We ran r2SCAN+rVV10 on C11H8Fe2O8S3 (space group P-1) and found that its computed smallest direct gap is 2.35 eV.
When scandium aluminate (space group P21/m) (under biaxial strain of +3% in the (100) plane) is calculated with r2SCAN, the volume per atom is 12 Å³/atom. Experimentally, unstrained ScAlO3 (Pnma) has a volume of 9.30 Å³/atom (diffraction).